{"compound": "C₃H₉HgI₃S", "space_group": "P2₁/c", "method": "r2SCAN+rVV10", "avg. Bader charge (Hg) [e]": 0.45, "avg. Bader charge (C) [e]": -0.18, "avg. Bader charge (H) [e]": 0.10, "avg. Bader charge (S) [e]": 0.39, "avg. Bader charge (I) [e]": -0.40}
{"compound": "In₂SbS", "space_group": "P4/mmm", "method": "DFT (r2SCAN)", "lowest zone-center optical phonon frequency (negative if imaginary) [cm⁻¹]": -68.48}
{"compound": "CsIO₃ (cesium iodate)", "space_group": "R3m", "method": "optPBE-vdW", "mean atomic volume [Å³ per atom]": 21, "observed": "volume = 20.37 Å³/atom (296 K, diffraction)"}
{"compound": "m-zirconium oxide", "system": "scandium-nitrogen pair (Sc_{Zr}–N_{O})", "method": "hybrid DFT (HSE06)", "remark": "N_O–Sc_Zr(+4) may not be converged; the host may rearrange around Sc_Zr(+1)", "binding energy of the complex (isolated defects minus complex) for Fermi level at the host's own trapped hole's level [eV]": 0.88}
{"compound": "BaV₄O₉", "space_group": "P4/n", "method": "r2SCAN+U", "D_calc [g/cm3]": 3.91, "energy relative to competing phases [meV per atom]": 32}
{"compound": "BaMg2InGa", "space_group": "I4mm", "method": "DFT (r2SCAN)", "R(450 nm) [%]": 47, "R(550 nm) [%]": 57, "R(633 nm) [%]": 60, "R(650 nm) [%]": 60}
{"compound": "FrCuPaSe₃", "space_group": "Cmcm", "method": "r2SCAN+rVV10", "electron effective mass m_e* along the a direction [m_0]": 3.2, "electron m* (∥ c) [m_0]": 12, "electron effective mass along [010] [m_0]": 31}
{"compound": "IrZn2", "space_group": "Pnma", "method": "DFT (r2SCAN)", "formation energy [eV/atom]": -0.3}
{"compound": "NiV₂O₆ (nickel metavanadate)", "space_group": "R3", "method": "r2SCAN+U", "formation energy [eV/atom]": -2.0}
{"compound": "zinc-blende ZnS", "system": "vacancy-aluminum pair (Va_{Zn}–Al_{Zn})", "method": "DFT (r2SCAN)", "remark": "the host may rearrange around Al_Zn–v_Zn(+1)", "binding energy of the complex (isolated defects minus complex) for Al_{Zn}⁺ + Va_{Zn}⁰ → (Al_{Zn}–Va_{Zn})⁺ [eV]": 0.37}
{"compound": "Sr2Pd4ZnAs3", "space_group": "P-4m2", "method": "DFT (r2SCAN)", "400–700 nm absorption cross section per volume of a sphere in water in the small-particle limit [μm²/μm³]": 30, "700–1350 nm absorption cross section per volume of a sphere in water in the small-particle limit [μm²/μm³]": 7.6}
{"compound": "C15 NbCr₂", "system": "at p = 1.5 GPa", "method": "rVV10", "DOS near E_F (about ±0.2 eV) [states/eV per atom]": 1.188}